Task: estimate the MACE-MPA-0 (machine-learned potential) result for Co₂Cu₇Sn₃ (space group Imm2, orthorhombic).
Answer: atomic volume 13.9 Å^3/atom

Q: What does r2SCAN give for wurtz-stannite AgCd₂GaS₄?
A: The atomic volume is 23.5 Å^3/atom.
Experiment gives it a volume of 23.30 Å³/atom (293 K, diffraction).

Q: What does PET-OMAD-S (machine-learned potential) give for SrCa₂As₂ (space group P3̄m1, trigonal)?
A: The atomic volume is 29.6 Å^3/atom.

Q: What does r2SCAN+rVV10 give for Nb₂Sn₃S₂Se₈ (space group P3m1, trigonal)?
A: The atomic volume is 24.1 Å^3/atom.

Task: estimate the HISS result for Pb₂ZrTiO₆ (space group Cm, monoclinic) (biaxially strained by -3% in the (010) plane).
Answer: atomic volume 13.0 Å^3/atom

Task: estimate the r2SCAN+rVV10 result for Sr₂Pd₂Ge (space group Fdd2, orthorhombic).
Answer: atomic volume 23.5 Å^3/atom

Q: What does r2SCAN give for SrZnIn₄ (space group Cmcm, orthorhombic)?
A: The atomic volume is 25.7 Å^3/atom.

Task: estimate the r2SCAN+rVV10 result for Cu₂MoO₆ (space group Pbcn, orthorhombic).
Answer: atomic volume 10.0 Å^3/atom

Q: What does vdW-DF2 give for ScAgGaSn (space group Pmmm, orthorhombic)?
A: The atomic volume is 22.1 Å^3/atom.

Task: estimate the PET-MAD-S 1.6 (machine-learned potential) result for Hf₂ZrTiN₄ (space group C2/m, monoclinic) (biaxially strained by -3% in the (100) plane).
Answer: atomic volume 10.9 Å^3/atom

Q: What does PBEsol give for AgRb₂VO₄ (space group I4̄2m, tetragonal) (at 2.5 GPa)?
A: The atomic volume is 17.5 Å^3/atom.

Q: What does PBEsol give for BeHgSi₂P₄ (space group I4̄, tetragonal)?
A: The atomic volume is 18.6 Å^3/atom.

Task: estimate the r2SCAN+rVV10 result for C₃₀H₃₆Cl₄Mn₂N₆ (space group P1̄, triclinic).
Answer: atomic volume 10.1 Å^3/atom

Q: What does r2SCAN give for PdPtAuZn (space group P4/mmm) (2 + 2 superlattice)?
A: The atomic volume is 15.3 Å^3/atom.

Q: What does SG4 give for Rb2AsSnH (space group P21/m)?
A: The atomic volume is 31.0 Å^3/atom.

Task: estimate the r2SCAN+rVV10 result for B2SO6 (space group P21/c).
Answer: atomic volume 11.6 Å^3/atom